DFT results

TiGe (#62); HSE; atomic volume 15.7 A^3/atom
Sr2PdAuN (#123); r²SCAN; atomic volume 22.2 A^3/atom
ZnMoN2 (P63mc), +2% biaxial strain in the (10-10) plane; GGA-PBEsol; atomic volume 10.7 A^3/atom
Ca3La2 (#166), P = 2 GPa; PET-OMat-S (machine-learned potential); atomic volume 36.8 A^3/atom
chalcopyrite CdSnAs2 (I-42d), +1% uniaxial strain along [100]; GGA-PBEsol; atomic volume 28.1 A^3/atom
AgAuNiSn (#156); HSEsol; atomic volume 17.0 A^3/atom
Pt2InF8 (#12), +2% isotropic strain within the (010) plane; r2SCAN+SOC; atomic volume 15.8 A^3/atom
ordered Ga0.5Al0.5N (#156); LDA; atomic volume 10.9 A^3/atom
LuOH (#166); r²SCAN; atomic volume 11.8 A^3/atom
CoAg2AuIn2 (P3m1); PET-OMat-S (machine-learned potential); atomic volume 18.1 A^3/atom
LaMn2O6 (#162); BEEF-vdW; atomic volume 12.5 A^3/atom
MgYAg2 (P4/mmm); GGA-PBEsol; atomic volume 20.5 A^3/atom
Ti2Nb5Mo (#139); r²SCAN; atomic volume 17.4 A^3/atom
La10Sn4N3 (#139); r²SCAN; atomic volume 28.2 A^3/atom
AuAgSb4 (P2/m); GGA-PBEsol; atomic volume 24.4 A^3/atom
Na2PbPuSe4 (P2/m); r2SCAN+rVV10; atomic volume 26.6 A^3/atom
Al8N5P3 (#156); HISS; atomic volume 13.5 A^3/atom
Mg2Pt3O8 (#166); r²SCAN; atomic volume 11.7 A^3/atom
Pb2Te3 (#1); GGA-PBEsol; atomic volume 32.2 A^3/atom
NbS (Cmcm); CHGNet 0.3.0 (machine-learned potential); atomic volume 15.8 A^3/atom; vs experiment: NbS (P-6m2): volume = 15.55 Å³/atom (diffraction)
ZrSn2S2Se4 (#12), P = 1 GPa; r2SCAN+D3(BJ); atomic volume 24.4 A^3/atom
LaMg3Sb5Se6S6 (#8); r²SCAN; atomic volume 27.5 A^3/atom
ZrNbPd14 (P4/mmm); r²SCAN; atomic volume 15.3 A^3/atom
RaSrHfSnO6 (#216); r²SCAN; atomic volume 14.2 A^3/atom